monoclinic CoAg2CaF6 (No. 14); r²SCAN+U; shear modulus 22.6 GPa; Young's modulus 62.1 GPa; Poisson ratio 0.37; density 5.17 g/cm³; hydrostatic bulk modulus 82.6 GPa; universal anisotropy index 0.40
half-Heusler MgAuSn (F-43m), (100) surface, ending in half a plane of Au over MgSn; r2SCAN meta-GGA; work function 4.28 eV
tetragonal SmSF(001) covered by cubic NaCl(100); r²SCAN+rVV10 with HSE06 band edges (remark: 4f levels left out); valence offset (film less substrate) -2.09 eV; conduction offset (film less substrate) 2.55 eV
tetragonal NiCo4Fe4Mn (No. 99); PBEsol+DMFT; largest lasting moment of a d shell in the paramagnet 1.738 μB; largest instantaneous moment of a d shell 2.383 μB; mass enhancement of the quasiparticles 2.841
BaBiBO4 (P21/m); r2SCAN meta-GGA; field gradient Vzz (Ba) 6.81 ×10²¹ V/m²; field gradient's asymmetry (Ba) 0.45; quadrupole coupling size (Ba) 38.9 MHz; highest NQR line (Ba) 20.1 MHz; field gradient Vzz (Bi) -53.5 ×10²¹ V/m²; field gradient's asymmetry (Bi) 0.53
cubic CaS(100) covered by tetragonal CaO2(001); r²SCAN+rVV10 with HSE06 band edges; valence offset (film less substrate) -1.23 eV; conduction offset (film less substrate) 0.485 eV
rhombohedral Ga2ZnIrSc4 (10-11) (No. 166), Sc-terminated, with Ga, Sc and Ir beneath; r2SCAN meta-GGA; work function 3.34 eV
triclinic AgRb2PS4 (No. 2); HSE06 hybrid DFT; computed least direct gap 3.52 eV; computed band gap with spin-orbit coupling 3.44 eV [lab value: band gap 2.6 eV (298 K, diffuse reflectance)]
rhombohedral InGaS2 (No. 160); HSE06 hybrid DFT; energy of formation -0.47 eV per atom
orthorhombic BiMg (No. 19); r²SCAN+rVV10; distance to the next valence band 0.00 eV
Ruddlesden-Popper SnSr2O4 (No. 139), (Sn_Sr + Sr_Sn) defect complex, charge: 0; r2SCAN meta-GGA; energy to exchange two nearby atoms 4.50 eV
PNF2 (Cmc21), (010) surface, ending in 2 F over P, from the bulk band edges; r²SCAN+rVV10; surface ionization energy 7.96 eV
tetragonal Pt2BaGeSi (No. 129); r2SCAN meta-GGA; density 10.4 g/cm³
monoclinic CuLiCO3 (No. 14), substitutional Zn on the Li site (Zn_Li); r²SCAN with HSE06 band edges; zero phonon line (electron capture at charge 0) 1.83 eV; relaxation energy (electron capture at charge 0) 1.27 eV; mean phonon energy (electron capture at charge 0) 33 meV; classical barrier to nonradiative capture (electron capture at charge 0) 0.06 eV
CaGa2As2 (R-3m); HSE06 + SOC; undoped Seebeck coefficient (a, 300 K) -230 μV/K; undoped Seebeck coefficient (a, 600 K) -189 μV/K; undoped Seebeck coefficient (a, 900 K) -185 μV/K; undoped Seebeck coefficient (c, 300 K) 415 μV/K; undoped Seebeck coefficient (c, 600 K) 215 μV/K; undoped Seebeck coefficient (c, 900 K) 167 μV/K
orthorhombic CaAs2 (001) (No. 62), 5.2 Å film; SevenNet-0 (machine-learned potential); surface energy 0.54 J/m²
SnZrVTe6 (Cm); r²SCAN+rVV10; density of states within about 0.2 eV of the Fermi level 0.601 states/eV per atom; spin polarisation near the Fermi level 33.25 %; largest spin moment on one atom 1.932 μB
monoclinic CrMnRbSe3 (No. 11); r2SCAN meta-GGA; mean field temperature 858 K; Curie Weiss temperature -1090 K; fastest magnon speed 31 km/s; slowest magnon speed 3.9 km/s
trigonal GaCo3Ti2 (10-10) (No. 164), 7.1 Å film; DFT (PBEsol); surface energy 2.51 J/m²
orthorhombic Pt3Pd3Zr2 (No. 47); r2SCAN meta-GGA; elastic constant (C11) 318 GPa; elastic constant (C12) 153 GPa; elastic constant (C13) 171 GPa; elastic constant (C22) 317 GPa; elastic constant (C23) 160 GPa; elastic constant (C33) 319 GPa
tetragonal NaK2GeOF5 (No. 107), +1.5% biaxial strain in the (110) plane; G0W0+BSE; binding energy of the lowest direct exciton 1.885 eV; energy of the lowest bright exciton 5.339 eV; refractive index at 589 nm with excitons 1.474
tetragonal CuFe2Hf3 (No. 123); r2SCAN meta-GGA; volume 16.1 Å³ per atom
YRu2Ga2B (P4/mmm); r2SCAN meta-GGA (remark: metallic, and in good metals electrons carry most of the heat); electronic thermal conductivity by Wiedemann Franz at 300 K 28 W/(m K); bulk over shear modulus 1.65; longitudinal sound speed 6.13 km/s; transverse sound speed 3.55 km/s; mean sound speed 3.94 km/s; Debye temperature 469 K; minimum lattice thermal conductivity 1.2 W/(m K)
Hg2BeTe3 (Cmc21), (110) surface, ending in Te over HgBeTe; r²SCAN+rVV10; surface energy 0.32 J/m²
trigonal YLi2NaSb2 (No. 164); r2SCAN meta-GGA; computed band gap 0.22 eV
monoclinic TaSr2N3 (No. 15), substitutional W on the Ta site (W_Ta); r²SCAN with HSE06 band edges; zero phonon line (hole capture at charge 0) 2.60 eV; relaxation energy (hole capture at charge 0) 0.59 eV; mean phonon energy (hole capture at charge 0) 72 meV; lower bound on the Huang Rhys factor (hole capture at charge 0) 8.2; classical barrier to nonradiative capture (hole capture at charge 0) 1.72 eV; emission peak if radiative (hole capture at charge 0) 2.01 eV
C40 VSi2 (No. 181); vdW-DF-cx; net moment 0.00 μB per atom
hexagonal Ag5Ba (No. 191); HSE06 hybrid DFT; computed band gap 0.00 eV
tetragonal AlZn2Ag9 (No. 123); r2SCAN meta-GGA; elastic constant (C11) 124 GPa; elastic constant (C12) 99.1 GPa; elastic constant (C13) 96.9 GPa; elastic constant (C33) 126 GPa; elastic constant (C44) 51.0 GPa; elastic constant (C66) 50.2 GPa
tetragonal Cu4Zr3Si6 (No. 139); r2SCAN meta-GGA; resistivity times mean free path along worst axis 52.1 ×10⁻¹⁶ Ω m²
TlCoNpS3 (Cmcm); r2SCAN meta-GGA; hole mass (along c) 2.1 m_e; hole mass (along a) 3.8 m_e
monoclinic HfNa3F7 (No. 8); r2SCAN meta-GGA; energy above hull 15 meV/atom; cohesive energy 4.96 eV/atom; density 4.22 g/cm³; formation energy with spin-orbit coupling -3.529 eV/atom